DFT-r2SCAN run on LaRu2Ge2 (I4/mmm) finished: crystallographic density Dx = 8.58 g/cm^3, signed distance to the hull of all other phases (positive above) = -129 meV/atom, cohesive energy = 5.59 eV/atom, DOS(EF) = 0.38 per eV per atom
DFT-r2SCAN run on LiAlTiO4 (P4122) finished: calculated band gap Eg = 3.5 eV
PBEsol, Reuss's bound at 300 K run on Sc3B2N3 (Cmmm) finished: bulk modulus in the Reuss approximation at room temperature calculated with the PBEsol functional = 200 GPa
a study of an altermagnet's splitting in HSE06 (with r²SCAN's k-mesh correction) run on La2Co2O5 (I-42m) finished: HSE06-calculated average altermagnetic (AM) splitting of opposite-spin bands = 0.066 eV
EAM (force field) run on TiWMoNi (F-43m) finished: min. optical phonon freq. at Γ (imag. as negative) = 179.8 1/cm
DFT-PBEsol run on rock salt ScBi (Fm-3m) (remark: doubtful: the k-mesh, or the interpolation on it, may be too coarse) finished: directionally averaged linear coefficient of thermal expansion (CTE) at room temperature = 12.22 ppm/K, overall Grueneisen parameter (T = 300 K) = 1.555
DFT-r2SCAN run on KCuBeCl4 (I-4) finished: εs = 6
DFT-r2SCAN run on PbPd4Te3 (Imm2) finished: net magnetization = 0.0 μB per atom
r²SCAN+D4 run on AtO3H (P212121) finished: atomic volume = 11 Å3/atom
DFT-r2SCAN run on Na2BC3N3 (P-62m) finished: formation enthalpy = -0.2 eV/atom
DFT-r2SCAN run on matlockite-type BaBrF finished: atomic volume = 26 Å3/atom; vs measured: volume 25.20 Å³/atom (diffraction)
DFT-r2SCAN run on Ge4P3H7 (R3) finished: atomic volume = 19 Å3/atom